Cu2MnO4 (Cmmm) by DFT (r2SCAN) -> enthalpy of formation -1.20 eV/atom
ThCs₂Br₆ (No. 225) by DFT-PBE -> magnetic moment per atom 0.00 μB per atom
wurtzite InAs (P63mc) by PET-OMAD-S (machine-learned potential) -> bulk modulus K 52 GPa [observed: InAs (F-43m): bulk modulus = 58 GPa]
InTl₂Na (No. 225) by DFT (r2SCAN) -> enthalpy of formation -0.12 eV/atom
AgNaCl₂ (No. 164), (0001) in-plane biaxial strain of -2.25% by DFT-PBEsol -> average volume per atom 20.7 A^3/atom
naumannite (Ag₂Se) by DFT-PBE -> magnetic moment per atom 0.00 μB per atom
Al₂OsLi (No. 225) by DFT-PBEsol -> electron-phonon-coupling-weighted log-average phonon energy 16.4 meV, clean-limit London penetration depth 36 nm, ξ_clean 2765 nm, λ × mean-squared phonon energy 243 meV²
CuAgZn4 (F-43m) by DFT (r2SCAN) -> average volume per atom 14.2 A^3/atom